Measured properties

- H12PdC5N2Cl2 (P212121, Z = 4, 150 K, diffraction): unit cell volume (measured) 891.4 Å³
- MgCl2 (R-3m, hexagonal axes, Z = 3, 295 K, synchrotron powder X-ray diffraction): unit cell volume (measured) 201.5 Å³
- Ti9O17 (P-1, Z = 2, diffraction): unit cell volume (measured) 547.4 Å³
- ZnCu3(OH)6Cl2 (rhombohedral herbertsmithite, R-3m, hexagonal axes, Z = 3, powder, hexagonal setting, diffraction): unit cell volume (measured) 567.9 Å³
- RbTbSe2 (R-3m, hexagonal axes, 12 atoms per cell, 153 K, X-ray diffraction): unit cell volume (measured) 364.4 Å³
- Ag2F (CdI2 type (C6), P-3m1, Z = 1): unit cell volume (measured) 44.88 Å³
- Al2O3 (sapphire, R-3c, hexagonal axes, Z = 6): unit cell volume (measured) 255.3 Å³
- FeSeCl7 (P1, Z = 2, diffraction): unit cell volume (measured) 500.8 Å³
- IO2 (P21/c, 24 atoms per cell, 298 K, diffraction): unit cell volume (measured) 389.2 Å³
- MnAs (hexagonal NiAs-type (alpha), P63/mmc, Z = 2, 298 K, synchrotron powder XRD): unit cell volume (measured) 68.43 Å³
- NiGa (B2, Pm-3m, Z = 1): unit cell volume (measured) 23.64 Å³
- C18H12N6NiS4 (P-1, Z = 1, 15 K, diffraction): unit cell volume (measured) 507.9 Å³
- KZr2(PO4)3 (kosnarite, R-3c, hexagonal axes, 108 atoms per cell, single crystal): unit cell volume (measured) 1560 Å³
- CuGaO2 (delafossite, R-3m, hexagonal axes, Z = 3): unit cell volume (measured) 131.5 Å³
- Ba2EuCl7 (P21/c, Z = 4, 293 K, diffraction): unit cell volume (measured) 1120 Å³
- CoSnF6 (R-3, hexagonal axes, Z = 3, diffraction): unit cell volume (measured) 327.7 Å³
- NdN (NaCl type, Fm-3m, Z = 4): unit cell volume (measured) 136.6 Å³
- Nd3Si2S8Br (C2/c, 56 atoms per cell, diffraction): unit cell volume (measured) 1286 Å³
- K6MgO4 (hexagonal, P63mc, 22 atoms per cell, single crystal): unit cell volume (measured) 408.8 Å³
- VCuHPbO5 (Pnma, 36 atoms per cell, diffraction): unit cell volume (measured) 432.3 Å³
- Co2SiO4 (Pnma, Z = 4, diffraction): unit cell volume (measured) 297.3 Å³
- SrCrO3 (cubic perovskite, Pm-3m, Z = 1, synthesised at high pressure): unit cell volume (measured) 55.73 Å³
- CePtSn (P-62m, 9 atoms per cell, X-ray powder diffraction): unit cell volume (measured) 206 Å³
- C6H10O5 (C2, Z = 4, 120 K, diffraction): unit cell volume (measured) 695.2 Å³
- UIrGa5 (P4/mmm, Z = 1): unit cell volume (measured) 125.7 Å³
- Co2VGa (Fm-3m, 16 atoms per cell): unit cell volume (measured) 193 Å³
- MnO (fcc, Fm-3m, 8 atoms per cell, 298 K): unit cell volume (measured) 88.06 Å³
- BaAg2 (Imma, 12 atoms per cell, diffraction): unit cell volume (measured) 337.9 Å³
- Ta2Si (tetragonal, I4/mcm, 12 atoms per cell): unit cell volume (measured) 189.9 Å³
- Rb2NaFeF6 (Fm-3m, Z = 4, 293 K, diffraction): unit cell volume (measured) 605.9 Å³
- SiO2 (P6/mmm, 102 atoms per cell, diffraction): unit cell volume (measured) 1841 Å³
- TiC (NaCl type, Fm-3m, Z = 4): unit cell volume (measured) 81.27 Å³